First-principles data

According to LDA, phosphoric acid (H<sub>3</sub>PO<sub>4</sub>) (P2<sub>1</sub>/c) has a cell volume per atom of 9 Å^3/atom. When it is measured, the volume is 10.06 Å³/atom (295 K, diffraction).

According to r²SCAN, a neutral missing Tl atom (VTl) in Au<sub>3</sub>La<sub>3</sub>Mg<sub>2</sub>Tl (Amm2) (thallium chemical potential at its upper limit) has an E<sub>f</sub> of 1.4 eV.

According to PET-MAD-S 1.6 (machine-learned potential), ordered InP<sub>0.6</sub>As<sub>0.2</sub>Sb<sub>0.2</sub> (Cm) has a minimum optical phonon frequency ω<sub>min</sub> at the Γ point (imaginary modes negative) of 46.94 cm⁻¹.

At the r²SCAN+U level, Co<sub>2</sub>LiO<sub>4</sub> (C2/c) shows a V<sub>zz</sub> at the Li nucleus of -0.026 ×10²¹ V/m², a (V<sub>xx</sub> − V<sub>yy</sub>)/V<sub>zz</sub> at the Li site of 0.29, an unsigned quadrupole coupling constant (QCC) of Li of 0.025 MHz and a frequency of the uppermost Li NQR line of 0.013 MHz.

At the GGA-PBEsol level, BaO<sub>6</sub>PbTe (P312) shows a bulk modulus K of 82 GPa.

At the GGA-PBEsol level, F<sub>8</sub>InNa<sub>5</sub> (R-3m) (starting from the R-3m structure) shows a cell volume per atom of 15 Å^3/atom.

According to r²SCAN, double perovskite strontium yttrium tantalate has a formation energy from the elements of -3.5 eV/atom.

According to r²SCAN+U, CdCuF<sub>4</sub> (P2<sub>1</sub>/c) has a bulk modulus K of 63 GPa.